| Crystal | Symmetry | Case | Method | Remark | Result | measured |
|---|---|---|---|---|---|---|
| GdGaO3 | Pnma | at 600 K | r2SCAN meta-GGA | - | phonon frequency below which 50% of the heat is carried 64 cm⁻¹; phonon frequency below which 90% of the heat is carried 253 cm⁻¹ | - |
| Te3Se | Pmmn, no. 59 | - | r2SCAN+rVV10 | - | d_NN(Te–Se) 2.73 Å; closest Te–Te contact distance 3.04 Å | - |
| HfTi4N5 | I4/mmm, no. 139 | - | BEEF-vdW | doubtful: it includes the strain energy of another functional's geometry | E_f -1.64 eV atom⁻¹ | - |
| LN-type ZnTiO3 | - | - | r2SCAN meta-GGA | - | average linear thermal expansion coefficient at 100 K 3.2 10⁻⁶/K; average linear thermal expansion coefficient at 200 K 6.3 10⁻⁶/K; average linear thermal expansion coefficient at 300 K 7.8 10⁻⁶/K; average linear thermal expansion coefficient at 400 K 8.5 10⁻⁶/K; average linear thermal expansion coefficient at 500 K 8.9 10⁻⁶/K; average linear thermal expansion coefficient at 700 K 9.3 10⁻⁶/K | - |
| MgO | - | - | HSEsol | - | T_D 965 K | Debye temperature = 942 K (from elastic constants, from Voigt-Reuss-Hill speeds of measured elastic constants) |
| P63/mcm Hf5Ge3 (10-10)/P4/nmm tungsten trioxide (001) junction | - | - | r2SCAN+rVV10 | this method failed a lab check: work of separation | work of separation 2.77 J m⁻² | - |
| Sc4HfN4 | R-3m, no. 166 | - | PBEsol + spin-orbit coupling | - | superconducting energy gap 0.024 meV; London penetration depth λ_L 61 nm; SC coherence length (ξ) 2900 nm; phonon-enhanced Sommerfeld coefficient 9.9 mJ/(K² mol of formula units); N_↑(E_F) + N_↓(E_F) 0.35 per eV per atom; plasma energy ħω_p 3.8 eV | - |
| Ti2GeTe2 | P-3c1, no. 165 | - | r2SCAN+D4 | - | cell volume per atom 23.9 A^3/atom | - |